Calculated properties

monoclinic Ga3In2P4As [Cm], P = 4 GPa by DFT (PBEsol) -> computed lowest direct band-gap energy E_dir 1.074 eV
4H-Ge, shear strain of +1.5% between the [0001] and [11-20] directions by PBEsol0 -> computed lowest direct band-gap energy E_dir 1.042 eV
33R-SiC [R3m], +1.5% isotropic strain within the (0001) plane by HSE06 hybrid DFT -> computed lowest direct band-gap energy E_dir 4.092 eV [expt.: unstrained SiC (cubic, F-43m): smallest direct gap 6.0 eV (300 K)]
rhombohedral MgSiO3 [R32] by DFT-LDA -> computed lowest direct band-gap energy E_dir 5.605 eV [expt.: MgSiO3 (enstatite, Pbca): band gap 8.8 eV (300 K, normal-incidence specular reflectance)]
monoclinic CaClI [C2/m], +3% [001] uniaxial strain by HSE06+D3 -> computed lowest direct band-gap energy E_dir 5.346 eV, energy relative to the unstrained structure 2.839 meV per atom, applied uniaxial stress (σ > 0 for tension) 0.895 GPa
monoclinic SbNTe [P21/c], +3% isotropic strain within the (001) plane by HSE06+D3(BJ) -> computed lowest direct band-gap energy E_dir 1.344 eV, mean in-plane stress σ_∥ (positive = tensile) 0.205 GPa
Hf3ZrO8 [P-4m2], -3% biaxial strain in the (110) plane by DFT-LDA -> computed lowest direct band-gap energy E_dir 4.025 eV
orthorhombic ZnSr2PAs [Cmc21] by DFT (PBEsol) -> computed lowest direct band-gap energy E_dir 0.534 eV
rhombohedral GaKC2O6 [R-3] by vdW-DF2 -> computed lowest direct band-gap energy E_dir 3.961 eV
rhombohedral F [R-3m] by DFT-LDA (remark: doubtful: the pseudopotential, basis or grid may have caused an error) -> computed lowest direct band-gap energy E_dir 1.902 eV
InAl5P2As4 [P3m1] by HSE06 hybrid DFT -> computed lowest direct band-gap energy E_dir 1.975 eV, m_h* (harmonic average over directions) 0.307 m0
monoclinic AgBS2 [P21] by r2SCAN meta-GGA (remark: doubtful: this method may have relaxed the cell to another structure than the given one) -> computed lowest direct band-gap energy E_dir 1.989 eV
monoclinic C24H12 [P21/c], P = 1 GPa by HISS -> computed lowest direct band-gap energy E_dir 3.221 eV [expt.: C24H12 (P21/c): optical gap 2.8 eV (film, 100 nm, electron energy-loss spectroscopy)]
orthorhombic GaAl5P5As [Pmm2], shear strain of +4.5% between the [001] and [010] directions by DFT-LDA -> computed lowest direct band-gap energy E_dir 1.226 eV
hexagonal Na2SeS [P63mc], -0.8% isotropic strain within the (10-10) plane by HSE06 hybrid DFT -> computed lowest direct band-gap energy E_dir 1.879 eV, m_h* (harmonic average over directions) 0.878 m0, energy relative to the unstrained structure 0.755 meV per atom, mean in-plane stress σ_∥ (positive = tensile) -0.370 GPa
rhombohedral CdCN2 [R-3m] by DD-RSH-CAM -> computed lowest direct band-gap energy E_dir 4.439 eV
monoclinic Bi2Sb4Se4Te5 [Cm], ultrathin sheet, 2L by PBEsol+D3(BJ) -> computed lowest direct band-gap energy E_dir 0.216 eV
rhombohedral GaAgTe2 [R3m], (11-20) surface, slab thickness = 6.7 Å by r2SCAN meta-GGA -> computed lowest direct band-gap energy E_dir 0.658 eV [expt.: bulk GaAgTe2 (chalcopyrite, I-42d): band gap 1.32 eV (300 K)]
tetragonal NbSrNO2 [P4mm], shear strain of +1.5% between the [100] and [001] directions by TASK -> computed lowest direct band-gap energy E_dir 2.785 eV [expt.: unstrained NbSrNO2 (perovskite, I4/mcm): band gap 1.8 eV (powder, UV-vis diffuse reflectance spectroscopy)]
monoclinic In2SSe2 [Cc] by HSE06 hybrid DFT -> computed lowest direct band-gap energy E_dir 1.952 eV
cubic AlPtTa [F-43m], -3.6% [110] uniaxial strain by HSE06 hybrid DFT -> computed lowest direct band-gap energy E_dir 0.667 eV
yavapaiite-type SrGeP2O8 [C2/m] by HSE06 hybrid DFT -> computed lowest direct band-gap energy E_dir 6.661 eV
Cu4Al2InBS8 [C2], -0.5% biaxial strain in the (001) plane by SCAN -> computed lowest direct band-gap energy E_dir 1.758 eV
tetragonal HgCdSe2 [I-42d] by HSE06 hybrid DFT -> computed lowest direct band-gap energy E_dir 0.657 eV
rhombohedral SnGaAlI6 [R3], +0.5% [1-100] uniaxial strain by HSE06+D3(BJ) -> computed lowest direct band-gap energy E_dir 2.842 eV, energy relative to the unstrained structure 0.062 meV per atom, applied uniaxial stress (σ > 0 for tension) 0.100 GPa
orthorhombic P4N6O [Pnnm] by B1WC -> computed lowest direct band-gap energy E_dir 6.216 eV
cubic BiNaKRb [F-43m] by SCAN+rVV10 -> computed lowest direct band-gap energy E_dir 0.525 eV
trigonal SnZr2S2Se4 [P3m1] by r²SCAN+D3(BJ) -> computed lowest direct band-gap energy E_dir 1.061 eV
rhombohedral Al2CaAs2 [R-3m] by DFT-LDA (remark: doubtful: the gap is so narrow that the bands may be crossed or inverted) -> computed lowest direct band-gap energy E_dir 0.967 eV
LiBSe2 [I-42d], at 1.5 GPa by HSE06 hybrid DFT -> computed lowest direct band-gap energy E_dir 2.719 eV
monoclinic Ag4SrBa3Se6 [Cm], -0.5% isotropic strain within the (100) plane by B3PW91 -> computed lowest direct band-gap energy E_dir 2.324 eV
tetragonal CdSn4S4Te [I4/m] by sX-LDA -> computed lowest direct band-gap energy E_dir 0.889 eV